ordered Mg<sub>0.5</sub>Cd<sub>0.5</sub>SnP<sub>2</sub> in I-4, absolute temperature 600 K by r2SCAN+rVV10 → frequency below which heat is carried (50%) 38 cm-1, frequency below which heat is carried (90%) 79 cm-1
KBa<sub>4</sub>Cl<sub>10</sub> in C2/m by r2SCAN+rVV10 shifted to the HSE06 gap → refractive index at long wavelengths 1.82, electronic permittivity 3.33, birefringence at long wavelengths 0.403, birefringence at 589 nm 3.638, onset of direct absorption at 1 per μm 2.09 eV, computed onset above band gap 0.24 eV
BaPd<sub>3</sub>In<sub>5</sub> in Cmcm by r²SCAN → states at the Fermi level per eV per atom of its element (Ba 5d) 0.49, states at the Fermi level per eV per atom of its element (Pd 4d) 0.20, states at the Fermi level per eV per atom of its element (In 5s) 0.067, states at the Fermi level per eV per atom of its element (In 5p) 0.42
Nb<sub>6</sub>C<sub>2</sub>N in P-3m1 by r²SCAN → permittivity at 633 nm (ε1) 4.1, permittivity at 633 nm (ε2) 25
LaRuSn2 in Cmcm, 99Ru Mössbauer spectrum by r²SCAN → isomer shift against Ru metal (Ru) -0.48 mm/s, quadrupole coupling (Ru) -0.37 mm/s, field gradient Vzz (Ru) -4.76 ×10²¹ V/m², field gradient's asymmetry (Ru) 0.86
LaMnAl4 in Pmma by r²SCAN → bulk modulus 72 GPa
Ti3Co2Ir in P-3m1 by r²SCAN → nearest neighbours (Ti–Co) 2.56 Å, nearest neighbours (Ti–Ir) 2.62 Å
W<sub>2</sub>VSi<sub>2</sub>C<sub>5</sub> in P3m1 by PET-MAD-S 1.6 (machine-learned potential) (remark: without LO-TO splitting) → highest zone-center phonon frequency 777 cm⁻¹
AmI2·2H2O in C2/c by r²SCAN → mean Bader basin volume (Am) 23.8 Å³, mean Bader basin volume (O) 16.3 Å³, mean Bader basin volume (H) 2.5 Å³, mean Bader basin volume (I) 46.5 Å³
cubic AgBr(100) on PbFCl-type LaSF(001) by r2SCAN+rVV10 with HSE06 band edges → valence offset (film less substrate) 0.719 eV, conduction offset (film less substrate) 0.310 eV
La<sub>2</sub>Cu<sub>2</sub>AsO<sub>2</sub>S in P4mm by r²SCAN → shear modulus 43.9 GPa, Young's modulus 112 GPa, Poisson ratio 0.28, density 6.41 g/cm³, hydrostatic bulk modulus 82.6 GPa, universal anisotropy index 0.25
Zn2Si in Fm-3m, -1% biaxial strain in the (001) plane by r2SCAN+D4 → density of states within about 0.2 eV of the Fermi level 0.189 states/eV per atom, mean Fermi velocity 10.10 10⁵ m/s, energy relative to the unstrained cell 0.558 meV/atom, mean in-plane stress, positive in tension -0.823 GPa
KGaPH in P3m1, absolute temperature 300 K by r²SCAN → median free path (heat carriers) 15 nm, median speed (heat carriers) 2.6 km/s, median lifetime (heat carriers) 5.4 ps
AgC2N3 in Pnma, +1% biaxial strain in the (001) plane by GGA-PBEsol → volume 15 Å³ per atom [experiment: unstrained AgC2N3 (Pnma): volume 14.53 Å³/atom (diffraction)]
ordered Mg<sub>0.75</sub>Hg<sub>0.25</sub>Te in P-43m by strained cells' stresses (r2SCAN+rVV10) → longitudinal modulus, as AMSET was given it 57 GPa
amorphous Zn40In28Sn25Ga7 oxide by r2SCAN+rVV10 (remark: a learned potential made the glass) → Cahill-Pohl minimum thermal conductivity at 300 K 0.91 W/(m K), Cahill-Pohl minimum thermal conductivity at high temperature 1.0 W/(m K), longitudinal speed of sound 4.99 km/s, transverse speed of sound 2.50 km/s
LiCo(CO<sub>3</sub>)(PO<sub>4</sub>) in P2<sub>1</sub> by r2SCAN+U → energy above hull 109 meV/atom, density 2.94 g/cm³
ScIn<sub>2</sub>VO<sub>6</sub> in R3 by r2SCAN+U → mean on site force constant (Sc) 242 N/m, mean on site force constant (In) 252 N/m, mean on site force constant (V) 283 N/m, mean on site force constant (O) 182 N/m
Ru<sub>4</sub>Zn<sub>3</sub> in I4/mmm by r²SCAN → plasma frequency 3.78 eV, rms Fermi velocity 3.51 ×10⁵ m/s, resistivity times mean free path 14.4 ×10⁻¹⁶ Ω m², lowest plasma frequency 2.27 eV, highest plasma frequency 4.35 eV, resistivity times mean free path along best axis 11.0 ×10⁻¹⁶ Ω m²
C<sub>3</sub>H<sub>5</sub>N<sub>9</sub> in P-1 by r2SCAN+rVV10 → electron mass (at 2° from a) 1.5 m_e, electron mass (at 6° from the normal to the ac plane) 4.7 m_e, electron mass (at 3° from the normal to the ab plane) 11 m_e
Zr<sub>8</sub>Co<sub>2</sub>Ru in C2/m by r²SCAN → permittivity at 633 nm (ε1) 3.5, permittivity at 633 nm (ε2) 27
AgInSn in F-43m by PET-MAD-S 1.6 (machine-learned potential) → volume 25 Å³ per atom
P63/mmc NiAs(10-10) on Fddd RuGa2(111) by r2SCAN+rVV10 (remark: this method failed a lab check: work of separation) → work of separation 2.23 J/m²
Yb<sub>2</sub>GeSe<sub>4</sub>(20-1) in P2<sub>1</sub>/m, outermost layer Yb, subsurface 4 Se by r2SCAN+rVV10 → work function 4.3 eV